{"compound": "YBiIrSe₅", "space_group": "P2₁/m", "method": "r2SCAN+rVV10", "V/N [Å3/atom]": 25.4}
{"compound": "HfTa₃Nb", "space_group": "Cmcm", "method": "r²SCAN", "V/N [Å3/atom]": 18.8}
{"compound": "zinc diarsenide", "space_group": "Pna2₁", "lab value": "ZnAs2 (P21/c): volume = 23.29 Å³/atom (diffraction)", "method": "HSE06", "V/N [Å3/atom]": 23.6}
{"compound": "Zr6MnAu", "space_group": "Pmmm", "method": "GGA-PBEsol", "V/N [Å3/atom]": 19.8}
{"compound": "Tl₃Cu₂Cl₄F₂", "space_group": "I4/mmm", "method": "r²SCAN", "V/N [Å3/atom]": 23.6}
{"compound": "BaGa₄", "space_group": "I4/mmm", "lab value": "volume = 22.48 Å³/atom (diffraction)", "method": "LDA", "V/N [Å3/atom]": 21.3}
{"compound": "Mg₂MoInO₆", "space_group": "R3", "system": "under biaxial strain of +1% in the (0001) plane", "method": "MACE-MPA-0 (machine-learned potential)", "V/N [Å3/atom]": 11.7}
{"compound": "Ca₅Ag₂", "space_group": "C2/c", "method": "r²SCAN", "V/N [Å3/atom]": 33.3}
{"compound": "Ti₂Pd₂SiGe", "space_group": "Pmn2₁", "method": "r²SCAN", "V/N [Å3/atom]": 15.1}
{"compound": "Na2Nb3F9", "space_group": "C2/m", "method": "r²SCAN", "V/N [Å3/atom]": 14.8}
{"compound": "La₂RhTe", "space_group": "P2₁/m", "method": "r2SCAN+rVV10", "V/N [Å3/atom]": 29.3}
{"compound": "Cs₂CaZn₂SeS₃", "space_group": "Cm", "method": "GGA-PBEsol", "V/N [Å3/atom]": 26.4}
{"compound": "Ti₈Ta₄Sn₅C₈", "space_group": "P-6m2", "method": "r²SCAN", "V/N [Å3/atom]": 14.0}
{"compound": "SrTi₂HfO₆", "space_group": "P4/mmm", "system": "at 6 gigapascals", "method": "r²SCAN", "V/N [Å3/atom]": 11.2}
{"compound": "half-Heusler TiPtGe", "system": "under biaxial strain of +2.4% in the (110) plane", "method": "WC", "V/N [Å3/atom]": 17.8}
{"compound": "Th₂C", "space_group": "R-3m", "method": "vdW-DF3-opt2", "V/N [Å3/atom]": 24.0}
{"compound": "strontium zinc niobate", "space_group": "P-3m1", "method": "r²SCAN", "V/N [Å3/atom]": 12.9}
{"compound": "LaYH4", "space_group": "P4/mmm", "method": "r²SCAN", "V/N [Å3/atom]": 13.4}
{"compound": "BaCu₂O₃", "space_group": "Cmmm", "method": "GGA-PBEsol", "V/N [Å3/atom]": 14.6}
{"compound": "Mg₂CdSe₂Te", "space_group": "Cmc2₁", "system": "uniaxial strain ∥ [100]: -2%", "method": "r²SCAN", "V/N [Å3/atom]": 29.0}
{"compound": "Ag₂Cu₃Al₂", "space_group": "C2/m", "system": "uniaxial strain ∥ [001]: -3%", "method": "HSE12", "V/N [Å3/atom]": 14.2}
{"compound": "phosphoryl bromide", "space_group": "Aem2", "lab value": "POBr3 (Pnma): volume = 29.13 Å³/atom (diffraction)", "method": "rev-vdW-DF2", "V/N [Å3/atom]": 29.6}
{"compound": "Mg₆TeS₅", "space_group": "C2/m", "method": "HSE06", "V/N [Å3/atom]": 19.0}
{"compound": "ScMnCu₄Ga₂", "space_group": "P4/mmm", "method": "r²SCAN", "V/N [Å3/atom]": 13.8}
{"compound": "hexagonal lutetium manganite", "space_group": "P6₃cm", "lab value": "volume = 11.98 Å³/atom (diffraction)", "method": "optB88-vdW", "V/N [Å3/atom]": 12.0}
{"compound": "NaAgCdGeO₄", "space_group": "I-4", "method": "HSE06", "V/N [Å3/atom]": 14.8}
{"compound": "Au2ZrAl", "space_group": "Fm-3m", "method": "r²SCAN", "V/N [Å3/atom]": 18.0}
{"compound": "PbSnS₂", "space_group": "P-3m1", "method": "r²SCAN", "V/N [Å3/atom]": 25.6}
{"compound": "CaCuIn2", "space_group": "Cmcm", "lab value": "volume = 22.09 Å³/atom (diffraction)", "method": "r²SCAN", "V/N [Å3/atom]": 22.1}
{"compound": "MgHg₄Se₂Te₃", "space_group": "C2/m", "method": "GGA-PBEsol", "V/N [Å3/atom]": 25.3}
{"compound": "TiCoAgCu", "space_group": "P4mm", "method": "r²SCAN", "V/N [Å3/atom]": 13.8}
{"compound": "Li₂MgTiSe₄", "space_group": "P2/m", "method": "GGA-PBEsol", "V/N [Å3/atom]": 18.9}